First-principles data

| formula | symmetry | case | observed | theory | remark | result |
|---|---|---|---|---|---|---|
| Nb2 Pt1 Ru1 Sn2 | I-42d | at 600 K | - | r2SCAN | - | cubic anharmonic force as a percentage of the harmonic force at classical thermal displacements 18; percent 4-phonon contribution to τ⁻¹ of heat-carrying phonons 6; percentage contribution of tunneling to thermal conductivity 5 |
| Cl1 F2 Na1 | P63/mmc | - | - | r2SCAN | - | magnitude of the Cl quadrupole coupling constant 154 MHz; frequency of the uppermost Cl NQR line 77.1 MHz; F-site Vzz 20.3 ×10²¹ V/m²; asymmetry parameter η of the F EFG tensor 0.00 |
| As1 La6 S2 Sb3 | C2/m | - | - | r²SCAN+rVV10 | - | real part of the dielectric constant at a wavelength of 633 nm 7.7; imaginary relative permittivity (2nk) at 633 nm 6.8 |
| Cu1 N2 P1 | I-42d | - | - | r2SCAN | - | formation energy relative to the convex hull 16 meV atom⁻¹; atomisation energy per atom 4.48 eV/atom; density 5.32 g/cc |
| Ag3 F1 S1 | R3 | mobile electrons | - | HSE06 + spin-orbit coupling | - | thermopower at 600 K for a doping level of 1e+18 cm⁻³ -440 μV/K; thermopower at 600 K for a doping level of 1e+19 cm⁻³ -247 μV/K; thermopower at 600 K for a doping level of 1e+20 cm⁻³ -91 μV/K |
| B2 Ba2 O6 Zn1 | R-3m | - | - | r2SCAN | - | Ba-site Vzz 18.8 ×10²¹ V/m²; asymmetry parameter η of the Ba EFG tensor 0.00; magnitude of the Ba quadrupole coupling constant 107 MHz; frequency of the uppermost Ba NQR line 53.6 MHz; Zn-site Vzz 0.67 ×10²¹ V/m²; asymmetry parameter η of the Zn EFG tensor 0.00 |
| Cu2 Mg3 O12 P3 | C2/c | - | - | r2SCAN | without LO-TO splitting | maximum zone-center phonon frequency (no LO-TO splitting) 1125 cm⁻¹ |
| Mg1 Se1 Te1 Zn1 | R3m | neutral Te-site vacancy, Te-rich | - | r²SCAN+rVV10 | - | unrelaxed defect formation energy 4.42 eV; change in net magnetisation 0.0 μB |
| β-Mg2V2O7(001)/palmierite-type Sr3V2O8(0001) junction | - | - | - | r²SCAN+rVV10 with HSE06 band edges | - | valence band discontinuity ΔEv (positive if higher in the film) -1.28 eV; conduction band discontinuity ΔEc (positive if higher in the film) -2.29 eV |
| a-Zr0.9Ta0.1O2.05–GaN interface | - | - | - | r²SCAN with hybrid band edges | a learned potential made the glass; this method failed a lab check: barrier for electrons | electron injection barrier 1.28 eV |
| Fe1 Mn1 | Cm | - | - | r2SCAN | - | average Bader volume of Mn 12.4 Å3; average Bader volume of Fe 12.9 Å3 |
| Ni1 Pb2 S5 U1 | Cmc21 | - | - | HSE06 | - | theoretical VBM–CBM gap 0.93 eV |
| Ba4 O26 Ti11 | P1 | - | - | r2SCAN | signs depend on the cell's orientation | piezoelectric strain tensor component d31 2.1 pC/N; piezoelectric strain tensor component d32 -3.9 pC/N; piezoelectric strain tensor component d33 -3.4 pC/N; piezoelectric strain tensor component d34 -6.3 pC/N; piezoelectric strain tensor component d35 0.2 pC/N; piezoelectric strain tensor component d36 0.9 pC/N |
| Co1 La1 Na1 O6 W1 | P21 | at 600 K | - | r²SCAN+U | - | intragrain lattice thermal conductivity along a for a grain size of 100 nm 1.7 W m-1 K-1; b-axis κph within one 100 nm crystallite 1.8 W m-1 K-1; phonon thermal conductivity in the c direction inside one 100 nm grain 1.4 W m-1 K-1 |
| GeMn2F6 | P-31m | - | - | HSE06 | - | theoretical VBM–CBM gap 4.36 eV |
| BaZnSn | P63/mmc | - | - | r2SCAN | - | energy width ΔE of the hyperbolic window 0.00 eV; avg. Im ε_inter for λ from 800 to 2500 nm 14 |
| Ag1 Ca1 Sb1 | P63mc | at 300 K | - | r²SCAN+rVV10 | - | frequency below which phonons contribute 50% of κL 39 cm⁻¹; frequency below which phonons contribute 90% of κL 165 cm⁻¹ |
| BaSrSi4 | C2221 | - | - | HSE06 | - | theoretical VBM–CBM gap 0.11 eV |
| Ca1 Cs1 In1 S3 | Cmcm | - | - | r²SCAN+rVV10 | - | In–S nearest-neighbor distance 2.41 Å; Ca–S nearest-neighbor distance 2.85 Å; Cs–S nearest-neighbor distance 3.53 Å |
| Ag2 Ga2 La1 | I4/mmm | - | - | PET-MAD-S 1.6 (machine-learned potential) | - | softest optical mode frequency at q = 0 (negative if unstable) 68.31 cm⁻¹ |
| SrNi2Si2 | Fddd | - | - | r2SCAN | - | atomic volume 17.3 A^3/atom |
| CrB-type VB | - | - | - | LDA | - | D(E) averaged from about 0.2 eV below to about 0.2 eV above EF 0.312 states/eV per atom; mean Fermi speed 3.964 10⁵ m/s |
| Au1 In3 Sr3 | C2/m | - | - | r2SCAN | - | average net Bader charge per Sr atom 1.33 e; average net Bader charge per Au atom -1.39 e; average net Bader charge per In atom -0.87 e |
| Bi2Se3 | C2/m | - | Bi2Se3 (R-3m): formation enthalpy -139.6 kJ/mol, or -0.2894 eV/atom (powder, 298 K, EMF of concentration cells) | r²SCAN+rVV10 | - | formation energy per atom -0.38 eV/atom |
| In1 O5 Ru1 Ti2 | P21/m | - | - | r²SCAN+U | - | atomic volume 13.1 A^3/atom |
| Sr2Ag6ZnGa | C2/m | - | - | r2SCAN | - | product of resistivity and electron mean free path along the least favourable axis 25.7 ×10⁻¹⁶ Ω m² |
| C1 V1 Zr1 | C2/m | - | - | r2SCAN | - | ρ(300 K) 35.8 micro-ohm cm |
| vacancy-ordered double perovskite Cs2SnBr6 | Fm-3m | - | - | r²SCAN+rVV10 | - | Cs 5p orbital occupancy per atom 6.0; occupied Cs 5p band center relative to the valence band maximum -6.41 eV; Sn 5s orbital occupancy per atom 1.2; occupied Sn 5s band center relative to the valence band maximum -7.25 eV; Sn 5p orbital occupancy per atom 1.9; Br 4p orbital occupancy per atom 5.4 |
| Ti6GaAs2 | P-62m | - | - | r2SCAN | - | interband part of Im ε(ω) at a photon energy of 0.5 eV 45; interband part of Im ε(ω) at a photon energy of 0.75 eV 40; interband part of Im ε(ω) at a photon energy of 1 eV 37; interband part of Im ε(ω) at a photon energy of 1.25 eV 39; interband part of Im ε(ω) at a photon energy of 1.5 eV 35; interband part of Im ε(ω) at a photon energy of 2 eV 16 |
| Al2 Ba1 Zn1(11-20) surface | R-3m | 8.6 Å film | - | PBEsol | - | surface energy γ 0.72 J/m2 |
| La2 O7 Zr2 | C2/m | H interstitial, in the growth that favours it most | - | r²SCAN with HSE06 band edges | - | defect formation energy ΔHD,q (q = +1, EF = EV) -2.25 eV; defect formation energy ΔHD,q (q = -1, EF = EV) 5.42 eV |
| Ba3 O5 V1 | P4/ncc | - | - | r²SCAN+U | - | band gap pressure coefficient -12.1 meV/GPa; theoretical bandgap volume deformation potential αV 0.77 eV; theoretical change in the smallest direct energy gap per unit volumetric strain 0.78 eV; normalized volume derivative of the magnetic moment, (V/M)(dM/dV) 0.07; inverse volume compressibility 63.9 GPa |